In the laboratory, BaTiO3 (Amm2, Z = 2, diffraction) shows a unit cell volume of 128.7 Å³.
In the laboratory, KAlO2 (Pbca, 64 atoms per cell, 300 K, diffraction) shows a unit cell volume of 918.3 Å³.
In the laboratory, MnH8Cl2O4 (P21/c, Z = 4, 293 K, diffraction) shows a unit cell volume of 649.2 Å³.
According to lab measurements, LiHS (Pmc21, Z = 4, diffraction) has a unit cell volume of 189.7 Å³.
In the laboratory, Cu2CdSnSe4 (I-42m, 16 atoms per cell, experimental column) shows a unit cell volume of 388.1 Å³.
According to lab measurements, Ho (hexagonal, P63/mmc, 2 atoms per cell) has a unit cell volume of 62.26 Å³.
According to lab measurements, Bi2Se3 (tetradymite, R-3m, hexagonal axes, Z = 3, single crystal, hexagonal setting, single-crystal XRD) has a unit cell volume of 424.9 Å³.
According to lab measurements, C2N3 (Cmce, Z = 8, 150 K, diffraction) has a unit cell volume of 568.5 Å³.
In the laboratory, BaNd2ZnO5 (I4/mcm, Z = 4) shows a unit cell volume of 525.2 Å³.
According to lab measurements, YAlO3 (Pnma, Z = 4) has a unit cell volume of 203.5 Å³.
In the laboratory, TiTe2 (P-3m1, 3 atoms per cell, diffraction) shows a unit cell volume of 80.66 Å³.
In the laboratory, C7H9F2INS (P-1, 42 atoms per cell, 180 K, diffraction) shows a unit cell volume of 470.8 Å³.
In the laboratory, CaMoO4 (scheelite, tetragonal, I41/a, 24 atoms per cell, powder XRD) shows a unit cell volume of 312.8 Å³.
According to lab measurements, Bi8Se7 (P-3m1, 45 atoms per cell, powder X-ray diffraction) has a unit cell volume of 1321 Å³.
According to lab measurements, BaEu2ZnO5 (orthorhombic green phase (BaY2CuO5 type), Pnma, 36 atoms per cell, (Pbnm setting, x-ray powder Rietveld refinement) has a unit cell volume of 521.2 Å³.
In the laboratory, TiS (NiAs type, P63/mmc, Z = 2, low-temperature form) shows a unit cell volume of 60.74 Å³.
According to lab measurements, LiP (P21/c, 16 atoms per cell, diffraction) has a unit cell volume of 249.3 Å³.
In the laboratory, NaAuS2O8 (P21/c, Z = 2, diffraction) shows a unit cell volume of 328.2 Å³.
In the laboratory, RbI (rock salt, Fm-3m, Z = 4, 298 K) shows a unit cell volume of 393.8 Å³.
In the laboratory, Fe7C3 (hexagonal P6_3mc, P63mc, 20 atoms per cell, metastable phase) shows a unit cell volume of 186.2 Å³.
In the laboratory, KMnGa2P3H4O14 (C2/c, Z = 4, 298 K, diffraction) shows a unit cell volume of 1163 Å³.
According to lab measurements, LaGa2 (AlB2 type, P6/mmm, 3 atoms per cell) has a unit cell volume of 71.11 Å³.
According to lab measurements, MgH4Cl2O2 (C2/m, 18 atoms per cell, 298 K, diffraction) has a unit cell volume of 227.7 Å³.
In the laboratory, CH3O2N4 (C2/m, 40 atoms per cell, 296 K, diffraction) shows a unit cell volume of 387.3 Å³.